Calculated properties

| Formula | Space group | Case | Theory | Remark | Result | measured |
|---|---|---|---|---|---|---|
| MoGe | Pnma | - | DFT (r2SCAN) | - | theoretical density 8.679 g/cc; mean NN distance 2.549 angstrom; lattice parameter along the a axis 6.012 angstrom; b lattice parameter 3.249 angstrom; cell parameter along the c axis 6.605 angstrom; ⟨d_NN⟩ (Mo site, 6-fold coordination) 2.636 angstrom | - |
| Ge₃F₈ | P2₁/c | n-type conduction | HSE06 + SOC | - | thermopower at 300 K for a doping level of 1e+18 cm⁻³ -601 μV/K; thermopower at 300 K for a doping level of 1e+19 cm⁻³ -404 μV/K; thermopower at 300 K for a doping level of 1e+20 cm⁻³ -218 μV/K; thermopower at 300 K for a doping level of 1e+21 cm⁻³ -71 μV/K | - |
| SrSnS3 | Cmcm | - | DFT (r2SCAN) | - | ΔE_hull 58 meV/atom; cohesive energy (E_coh) 4.03 eV per atom; theoretical density 4.35 g/cc; E_form (SOC) -1.238 eV per atom | - |
| Zr₂Se₂S | C2/m | - | DFT (r2SCAN) | - | Bader partial charge averaged over Zr sites 1.85 e; Bader partial charge averaged over Se sites -1.20 e; Bader partial charge averaged over S sites -1.31 e | - |
| α-Ga₂O₃(0001) with a divanadium carbide overlayer | - | - | DFT (r2SCAN) | - | interface energy E_int 0.04 J m-2 | - |
| Ba₂ZnBi₂ | Ibam | hole trapped by its own lattice distortion | r2SCAN+rVV10 | no self-trapped carrier was found | energy gain upon self-trapping 0.00 eV | - |
| Sc5Ge3 | P63/mcm | Na substituting for Sc (15-fold site), 1 in 20 | hybrid DFT (HSE06) | - | electronic DOS in a window of about ±0.4 eV centered on the Fermi energy 0.387 states/eV per atom | - |
| In₀.₃₇₅Al₀.₁₈₇₅Ga₀.₄₃₇₅As₀.₅₆₂₅Sb₀.₄₃₇₅/AlAsSb (Sb fraction 0.75) heterojunction, pseudomorphic on InP(110) | - | - | HSE06 + SOC | - | barrier height for electrons going from In₀.₃₇₅Al₀.₁₈₇₅Ga₀.₄₃₇₅As₀.₅₆₂₅Sb₀.₄₃₇₅ to AlAs₀.₂₅Sb₀.₇₅ 0.190 eV; barrier height for holes going from In₀.₃₇₅Al₀.₁₈₇₅Ga₀.₄₃₇₅As₀.₅₆₂₅Sb₀.₄₃₇₅ to AlAs₀.₂₅Sb₀.₇₅ 0.130 eV; computed energy gap of In₀.₃₇₅Al₀.₁₈₇₅Ga₀.₄₃₇₅As₀.₅₆₂₅Sb₀.₄₃₇₅ 0.717 eV; computed energy gap of AlAs₀.₂₅Sb₀.₇₅ 1.037 eV | - |
| delafossite silver chromium dioxide | R3̄m | evaluated at temperature T = 300 K | r2SCAN+U | - | lattice thermal conductivity along the a axis within a single 100 nm grain 34 W m⁻¹ K⁻¹; b-axis lattice thermal conductivity of a single 100 nm grain 34 W m⁻¹ K⁻¹; c-axis κ_ph within one 100 nm crystallite 20 W m⁻¹ K⁻¹ | - |
| skutterudite PrRu₄P₁₂ | - | - | revPBE | - | polycrystalline shear modulus G 98.4 GPa; Young's modulus (isotropic average) 244 GPa; isotropic Poisson's ratio 0.242; single-crystal elastic constant C11 285 GPa; single-crystal elastic constant C12 94.6 GPa; single-crystal elastic constant C13 94.6 GPa | - |
| Nb12IrGa3 | Pmmm | - | DFT (r2SCAN) | - | ε_2^inter(3 eV) 19; ε_2^inter(5 eV) 11 | - |
| C₁₀H₁₅NO₂S | P2₁ | - | r2SCAN+rVV10 | - | ΔE_hull 166 meV/atom; cohesive energy (E_coh) 4.54 eV per atom; theoretical density 1.42 g/cc | - |
| Mn₃Ni₄Al | Im3̄m | - | DFT (r2SCAN) | - | misfit strain for the best simple symmetry-preserving match to MgAl₂O₄(001) 1.7 % | - |
| In₂AlP₃ | I4̄m2 | evaluated at temperature T = 300 K | DFT (r2SCAN) | - | frequency at which the normalised accumulated lattice thermal conductivity for 100 nm crystallites reaches 50% 76 cm⁻¹; frequency at which the normalised accumulated lattice thermal conductivity for 100 nm crystallites reaches 90% 184 cm⁻¹ | - |
| UCoAl | P-62m | (10-10) surface, 16.7 Å film | DFT-PBEsol | - | spin polarization around the Fermi energy 49.93 % | - |
| Nd2Zn6Ge3 | P-62m | - | DFT (r2SCAN) | - | interband ε_2 averaged over 800–2500 nm 20 | - |
| BaGa₂Ge₂O₈ | P2₁/c | evaluated at temperature T = 300 K | DFT (r2SCAN) | - | median phonon MFP for thermal transport 45 nm; median heat-carrier speed 2.2 km s⁻¹; median relaxation time of heat-carrying phonons 16 ps | - |
| Ag₂Cd₃(P₂O₇)₂ | P1̄ | - | DFT (r2SCAN) | - | nearest-neighbour P–O distance 1.51 angstrom; nearest-neighbour Cd–O distance 2.27 angstrom; nearest-neighbour Ag–O distance 2.34 angstrom | - |
| half-Heusler NbIrGe | F4̄3m | - | HSE06 + SOC | - | σ/τ at zero doping and T = 900 K 0.0070 ×10¹⁸ per Ω m s | - |
| copper divanadate | Fdd2 | - | DFT (r2SCAN) | - | magnetic moment per atom 0.00 Bohr magnetons per atom | - |
| MgH₄S₂I₂ | Cmm2 | - | hybrid DFT (HSE06) | - | computed minimum direct band gap 4.76 eV; computed energy gap including spin-orbit interaction 4.55 eV; computed smallest direct gap including spin–orbit coupling (SOC) 4.57 eV | - |
| Na₃YPu₂S₆ | C2/m | - | DFT (r2SCAN) | - | electron density-of-states effective mass 9.9 m_0; 300 K effective density of conduction-band states N_C 7.8e+20 per cm³; CB1–CB2 separation within the CBM spin channel 0.01 eV; spin splitting between the conduction band edges 0.89 eV; m_h 2.4 m_0; DOS effective mass m*_DOS (holes) 1.5 m_0 | - |
| SnPb2Si | R3m | - | SCAN+rVV10 | - | electronic DOS in a window of about ±0.4 eV centered on the Fermi energy 0.175 states/eV per atom | - |
| boron monoselenide | P3̄m1 | - | r2SCAN and r2SCAN+rVV10 | - | ε_∞ 6.72; lattice contribution to the permittivity ε_latt 0.41; index of refraction 2.59; linear birefringence 0.736; R (below E_g) 0.196; α_el 5.15 Å³ per formula unit | - |
| MgPd6Cu2 | P42/mnm | - | DFT (r2SCAN) | - | ε_2^inter(0.5 eV) 105; ε_2^inter(0.75 eV) 57; ε_2^inter(1 eV) 38; ε_2^inter(1.25 eV) 31; ε_2^inter(1.5 eV) 24; ε_2^inter(2 eV) 16 | - |
| Ba2InSbSe5 | Cmc21 | - | r2SCAN+rVV10 | - | average volume per atom 29.9 Å³/atom | volume = 29.56 Å³/atom (153 K, diffraction) |
| Cs₂CuBrCl₆ | I4/mmm | - | r2SCAN+rVV10 | - | nearest-neighbour Cu–Cl distance 2.19 angstrom; nearest-neighbour Br–Cl distance 2.39 angstrom; nearest-neighbour Cs–Cl distance 3.75 angstrom | - |
| tetragonal NbPd₃(112)/rhombohedral copper aluminum oxide (112̄0) stack | - | - | r2SCAN+rVV10 | - | closest atomic contact across the interface 1.98 angstrom; potential step due to the interface dipole 1.39 eV | - |
| Ir3Sn4 | R-3m | (10-11) surface, 10.7 Å film | PET-OMAD-S (machine-learned potential) | - | specific surface energy 1.05 J m-2 | - |
| SmCuSi (0001) surface | P6₃/mmc | CuSi-terminated, with Sm beneath | DFT (r2SCAN) | - | workfunction 5.05 eV | - |
| LaRhIn5 | P4/mmm | - | DFT (r2SCAN) | - | L* (CIELAB colour) 82; CIELAB a* -1; colour coordinate b* 3; CIELAB chroma C* 3 | - |
| Sc₁₂In₃Ga | P4/mmm | - | DFT (r2SCAN) | - | formation energy -0.36 eV per atom | - |